Simulation summary

NaMgAs in P4/nmm, no. 129 by PET-OMAD-S (machine-learned potential) => entropy at 298.15 K 104.16 J/(mol K)
CsPaO<sub>3</sub> in Fd-3m, no. 227 by PBEsol, harmonic => ratio of the lowest phonon gap's upper edge to its lower (1 if there is no gap) by PBEsol 1.09, zero-point energy by PBEsol 44.8 meV per atom, vibrational entropy at 298 K by PBEsol 151.5 J/(mol K)
K<sub>2</sub>TeO<sub>3</sub> in P31m, no. 157 by PBEsol, harmonic => ratio of the lowest phonon gap's upper edge to its lower (1 if there is no gap) by PBEsol 1.41, zero-point energy by PBEsol 44.1 meV per atom, vibrational entropy at 298 K by PBEsol 190.2 J/(mol K)
NaAu4Al4 in I422, temperature: 300 by PET-OMAD, anharmonic (SCPH), at 300 K, on a structure that the potential relaxed and DFT didn't => volume at 300 K by SCPH in a learned potential 20.56 Å³ per atom, vibrational entropy at 300 K by SCPH in a learned potential 337.5 J/(mol K)
fcc Al by DFT (PBEsol) => mean linear thermal expansion coefficient at 300 K 19.15 10⁻⁶/K, mean Grüneisen parameter at 300 K 2.026, heat capacity at constant pressure at 300 K 23.78 J/(mol K), entropy at 298.15 K 26.69 J/(mol K); vs measured: linear thermal expansion coefficient 24 10⁻⁶/K (fcc), Grüneisen parameter 2.17 (298 K, from thermal expansion data), heat capacity 24.3 J/(mol K) (300 K), standard entropy 6.769 cal/(mol K) (298.1 K, low-temperature calorimetry)
KMgSb in P4/nmm, no. 129 by DFT (PBEsol) => mean linear thermal expansion coefficient at 300 K 21.87 10⁻⁶/K, mean Grüneisen parameter at 300 K 1.249, heat capacity at constant pressure at 300 K 73.56 J/(mol K), entropy at 298.15 K 118.08 J/(mol K)
YHg in Pm-3m by DFT (PBEsol) => mean linear thermal expansion coefficient at 300 K 13.21 10⁻⁶/K, mean Grüneisen parameter at 300 K 1.730, heat capacity at constant pressure at 300 K 51.48 J/(mol K), entropy at 298.15 K 101.28 J/(mol K)
InAl<sub>3</sub>P<sub>4</sub> in P-43m, no. 215 by DFT (PBEsol) => lowest optical phonon at the zone centre (negative if imaginary) 91.33 cm⁻¹, mean linear thermal expansion coefficient at 300 K 3.284 10⁻⁶/K, mean Grüneisen parameter at 300 K 0.493, heat capacity at constant pressure at 300 K 169.60 J/(mol K), entropy at 298.15 K 191.52 J/(mol K)
rock-salt RbCl in Fm-3m by PET-OMAD-S (machine-learned potential) => mean linear thermal expansion coefficient at 300 K 37.40 10⁻⁶/K, mean Grüneisen parameter at 300 K 1.564, heat capacity at constant pressure at 300 K 51.60 J/(mol K), entropy at 298.15 K 95.84 J/(mol K); vs measured: linear thermal expansion coefficient 38.13 10⁻⁶/K (powder, 293 to 463 K, X-ray diffraction), Grüneisen parameter 1.39 (NaCl structure, from thermal data), heat capacity 52.3 J/(mol K) (298.15 K), standard entropy 95.9 J/(mol K) (B1, 298.15 K)
NiCo<sub>2</sub>FeSe<sub>8</sub> in P-1, no. 2, double counting: fixed, kelvin: 600 by PBEsol+DMFT at 600 K with a fixed double counting => magnetic ions' share of the states at the poorer edge of the gap by DMFT, taken as 0 if there is no gap or a wide band sets it 0.0 %, electronic heat capacity coefficient by DMFT 49 mJ/(mol K²)
YPd<sub>3</sub>H in P6<sub>3</sub>/mmc, no. 194 by r2SCAN, harmonic, at constant volume => harmonic heat capacity at 298 K by r2SCAN 102.0 J/(mol K)
BeTe in F-43m by PET-OMAD-S (machine-learned potential) => mean linear thermal expansion coefficient at 300 K 7.026 10⁻⁶/K, mean Grüneisen parameter at 300 K 0.799, heat capacity at constant pressure at 300 K 41.26 J/(mol K), entropy at 298.15 K 53.10 J/(mol K); vs measured: linear thermal expansion coefficient 7.66 10⁻⁶/K (300 K, handbook value)
BaFeH<sub>8</sub> in I-4m2, no. 119 by PET-MAD, harmonic (on a structure that the potential relaxed and DFT didn't) => ratio of the lowest phonon gap's upper edge to its lower (1 if there is no gap) by a learned potential 1.49, zero-point energy by a learned potential 168.3 meV per atom, vibrational entropy at 298 K by a learned potential 128 J/(mol K), harmonic heat capacity at 298 K by a learned potential 113 J/(mol K)
Ba4Pd3 in I-43d by a learned potential, quasi-harmonic to first order, at constant pressure, on a structure that the potential relaxed and DFT didn't => heat capacity at constant pressure at 300 K by a learned potential 177.1 J/(mol K)
YbRu<sub>2</sub>Si<sub>2</sub> in I4/mmm, no. 139 by PBEsol, quasi-harmonic to first order, at constant pressure, with the electrons' part, if any => heat capacity at constant pressure at 300 K by PBEsol 115.5 J/(mol K)
CsCl-type CsI by PET-OMAD-S (machine-learned potential) => mean linear thermal expansion coefficient at 300 K 43.52 10⁻⁶/K, mean Grüneisen parameter at 300 K 1.751, heat capacity at constant pressure at 300 K 53.04 J/(mol K), entropy at 298.15 K 123.12 J/(mol K); vs measured: linear thermal expansion coefficient 49 10⁻⁶/K (293 K), Grüneisen parameter 2 (298.15 K, thermodynamic), heat capacity 52.8 J/(mol K) (298.15 K, evaluated compilation), standard entropy 123.1 J/(mol K) (298 K)
CaTiO<sub>3</sub> in R3c, no. 161 by r2SCAN, harmonic => ratio of the lowest phonon gap's upper edge to its lower (1 if there is no gap) by r2SCAN 1.26, zero-point energy by r2SCAN 65.4 meV per atom, vibrational entropy at 298 K by r2SCAN 93.5 J/(mol K); vs measured: CaTiO3 (perovskite, Pnma): standard entropy 93.722 J/(mol K) (298 K)
Li<sub>2</sub>Co<sub>3</sub>O<sub>6</sub> in C2/m, no. 12, element: Li by harmonic phonons (r2SCAN+U, with PBEsol+U's Born charges) => ratio of the lowest phonon gap's upper edge to its lower (1 if there is no gap) by r2SCAN+U 1, zero-point energy by r2SCAN+U 80.1 meV per atom, vibrational entropy at 298 K by r2SCAN+U 146 J/(mol K), harmonic heat capacity at 298 K by r2SCAN+U 191 J/(mol K), mean frequency of Li's vibrations by r2SCAN+U 315 cm⁻¹, mean force constant of Li by r2SCAN+U 44 N/m
CuMg<sub>2</sub>SbS<sub>4</sub> in R3m, no. 160 by a learned potential, harmonic, on a structure that the potential relaxed and DFT didn't => ratio of the lowest phonon gap's upper edge to its lower (1 if there is no gap) by a learned potential 1, zero-point energy by a learned potential 35.0 meV per atom, vibrational entropy at 298 K by a learned potential 252.0 J/(mol K)
rocksalt KF, at 5 GPa by DFT (PBE) => mean linear thermal expansion coefficient at 300 K 18.45 10⁻⁶/K, mean Grüneisen parameter at 300 K 1.325, heat capacity at constant pressure at 300 K 47.36 J/(mol K), entropy at 298.15 K 60.42 J/(mol K); vs measured: KF (Fm-3m) at ambient pressure: linear thermal expansion coefficient 30 10⁻⁶/K, Grüneisen parameter 1.45 (298 K, thermal expansion), heat capacity 11.73 cal/(mol K) (298 K), standard entropy 66.6 J/(mol K) (298.15 K, evaluated compilation)
Na<sub>3</sub>VO<sub>4</sub> in R3c, no. 161 by a learned potential, harmonic, at constant volume, on a structure that the potential relaxed and DFT didn't => harmonic heat capacity at 298 K by a learned potential 158.4 J/(mol K); vs measured: Na3VO4 (phase not stated): heat capacity 165 J/(mol K)
AlB2-type NbB<sub>2</sub> in P6/mmm, no. 191 by PET-OMAD-S (machine-learned potential) => mean linear thermal expansion coefficient at 300 K 8.383 10⁻⁶/K, mean Grüneisen parameter at 300 K 2.078, heat capacity at constant pressure at 300 K 50.73 J/(mol K), entropy at 298.15 K 40.71 J/(mol K); vs measured: linear thermal expansion coefficient 8 10⁻⁶/K (300 to 1300 K), heat capacity 47.78 J/(mol K), standard entropy 38.1 J/(mol K) (298.15 K, low-temperature heat capacity)
CsInSn<sub>2</sub>Te<sub>6</sub> in P1, no. 1, element: Cs by a learned potential, harmonic, at constant volume, on a structure that the potential relaxed and DFT didn't => harmonic heat capacity at 298 K by a learned potential 243 J/(mol K)
BaGe in Cmcm by DFT (PBEsol) => lowest optical phonon at the zone centre (negative if imaginary) 70.97 cm⁻¹, mean linear thermal expansion coefficient at 300 K 14.96 10⁻⁶/K, mean Grüneisen parameter at 300 K 1.154, heat capacity at constant pressure at 300 K 50.08 J/(mol K), entropy at 298.15 K 91.62 J/(mol K)
SrRhPb<sub>3</sub> in I4mm, no. 107, element: Sr by PBEsol, harmonic => ratio of the lowest phonon gap's upper edge to its lower (1 if there is no gap) by PBEsol 1.06, zero-point energy by PBEsol 16.6 meV per atom, vibrational entropy at 298 K by PBEsol 251.0 J/(mol K), harmonic heat capacity at 298 K by PBEsol 122.5 J/(mol K), mean frequency of Sr's vibrations by PBEsol 74 cm⁻¹, root-mean-square displacement of Sr along one axis at 298 K by PBEsol 0.156 Å
NaN<sub>3</sub> in P6<sub>3</sub>/mmc, no. 194, temperature: 300 by self-consistent phonons (a learned potential corrected by PBEsol, on DFT's structure as the potential relaxed it when warm) => vibrational entropy at 300 K by SCPH in a potential corrected to PBEsol 92.4 J/(mol K); vs measured: NaN3 (R-3m): standard entropy 96.9 J/(mol K) (298.15 K)
Ag<sub>2</sub>HgF<sub>4</sub> in P4<sub>3</sub>2<sub>1</sub>2, no. 96 by a learned potential, harmonic, at constant volume, on a structure that the potential relaxed and DFT didn't => harmonic heat capacity at 298 K by a learned potential 161.7 J/(mol K)
TiSi2-type RuAl<sub>2</sub> by PET-OMAD-S (machine-learned potential) => lowest optical phonon at the zone centre (negative if imaginary) 124.2 cm⁻¹, mean linear thermal expansion coefficient at 300 K 8.499 10⁻⁶/K, mean Grüneisen parameter at 300 K 1.607, heat capacity at constant pressure at 300 K 65.49 J/(mol K), entropy at 298.15 K 66.99 J/(mol K); vs measured: heat capacity 62.01 J/(mol K) (orthorhombic TiSi2 type, ceramic, 300 K, laser flash)
Cs<sub>3</sub>LaI<sub>4</sub>Br<sub>2</sub> in P-4, no. 81 by r2SCAN+rVV10, harmonic, at constant volume => harmonic heat capacity at 298 K by r2SCAN 247 J/(mol K)
Ni3Pb2S2 in R-3m by PBEsol, quasi-harmonic to first order, at constant pressure, with the electrons' part, if any => heat capacity at constant pressure at 300 K by PBEsol 169.4 J/(mol K)
AgTeS in P213 by PET-MAD, harmonic (on a structure that the potential relaxed and DFT didn't) => ratio of the lowest phonon gap's upper edge to its lower (1 if there is no gap) by a learned potential 1.18, zero-point energy by a learned potential 24.4 meV per atom, vibrational entropy at 298 K by a learned potential 124.5 J/(mol K), harmonic heat capacity at 298 K by a learned potential 71.7 J/(mol K)
PbSb2O6-type SrSb<sub>2</sub>O<sub>6</sub> in P-31m, no. 162 by PET-OMAD, quasi-harmonic to first order, at constant pressure (on a structure that the potential relaxed and DFT didn't) => heat capacity at constant pressure at 300 K by a learned potential 171.9 J/(mol K)